{"compound": "MoP", "space_group": "No. 187", "method": "DFT (PBEsol)", "Debye temperature from elastic constants [K]": 604.5, "lab value": "Debye temperature 573 K (hexagonal WC-type, single crystal, calorimetric, specific heat)"}
{"compound": "AgCuI2", "space_group": "No. 156", "method": "HSE06 hybrid DFT", "computed bandgap energy [eV]": 2.16}
{"compound": "BeAl2S4", "space_group": "No. 82", "method": "PET-OMat, on slabs that it relaxed and DFT didn't", "average surface energy of the equilibrium crystal shape from slabs relaxed only with a machine-learning potential [J m⁻²]": 0.54, "A_hkl/A_total of the dominant {hkl} form in the Wulff construction (MLIP-only slab relaxation) [%]": 70, "flatness of the equilibrium crystal shape from slabs relaxed only with a machine-learned interatomic potential": 1, "Wulff shape elongation (slabs relaxed with an MLIP only)": 1.15, "Wulff particle sphericity Ψ (slabs relaxed by MLFF only)": 0.91}
{"compound": "LaRh3", "space_group": "No. 166", "method": "DFT (PBE)", "modulus of rigidity [GPa]": 35.4, "elastic modulus [GPa]": 98}
{"compound": "thiospinel CuRh2S4", "method": "HSE06 hybrid DFT", "computed bandgap energy [eV]": 0.00, "lab value": "band gap 0 eV (a metal, no gap)"}
{"compound": "α-CsCl", "space_group": "No. 221", "method": "PET-OMAD-S (machine-learned potential)", "volume per atom [Å3/atom]": 33.5, "lab value": "volume 34.84 Å³/atom (diffraction)"}
{"compound": "Li2Lu2FeO5", "space_group": "No. 12", "method": "r2SCAN+U", "maximum local magnetic moment [Bohr magnetons]": 3.40, "net magnetization [T]": 0.00, "min(E_non-FM) − EFM [meV per magnetic atom]": -28}
{"compound": "B1 RbBr", "method": "DFT (PBE)", "volume per atom [Å3/atom]": 43.2, "lab value": "volume 40.65 Å³/atom (diffraction)"}